Calculations on the Tm_Ir defect in IrF3 (space group R-3c) (at the chemical potential limit most favorable to the defect) with r2SCAN with HSE06 band edges yield a formation energy with Fermi level at valence band top (charge 0) of 0.81 eV. With PBEsol+DMFT, we obtain for Ni3Fe3Cu2 (space group Cmmm) a largest lasting moment of a d shell in the paramagnet of 2.397 μB and a largest instantaneous moment of a d shell of 2.654 μB. Calculations on SnTe (space group P63/mmc) with r2SCAN+rVV10 yield a volume of 32.4 Å³/atom. As measured, SnTe (Fm-3m) has a volume of 31.11 Å³/atom (diffraction). With PET-OMat-S (machine-learned potential), we obtain for Mo6GaSb (space group Pm-3) a shear modulus (Hill average) of 109.9 GPa, a Young's modulus (Hill average) of 283.2 GPa, an elastic constant C11 of 393.5 GPa, an elastic constant C12 of 137.6 GPa, an elastic constant C44 of 99.29 GPa and a Poisson's ratio (Hill average) of 0.288. With r2SCAN with HSE06 band edges, we obtain for N on O's site in CaAl4O7 (space group C2/c) (site 8f at 0.19 0.44 0.08, in the growth that favours it most) a formation energy with Fermi level in mid gap of 1.73 eV. With r2SCAN+rVV10, we obtain for Pnnm FeP2(010) on P3221 SiO2(01-11), fit 3 a work of separation of 0.737 J/m², a shortest distance across of 1.61 Å and an interface dipole of -0.244 eV. With r2SCAN+rVV10, we obtain for amorphous La60Hf40 oxide (remark: a learned potential made the glass) an electronic dielectric constant of 4.24 and a static dielectric constant of 24.5. With r2SCAN+rVV10, we obtain for Zr5Te4(100) (I4/m) deposited on GeSe(001) (Pnma) a shortest distance across of 2.96 Å and an interface dipole of -0.61 eV.